In experiments on Sn3PO4F3 (R3), the band gap is 4.31 eV (powder, 295 K, diffuse reflectance). Within HSE06, Sn3PO4F3 (R3) is found to have a calculated band gap of 4.88 eV.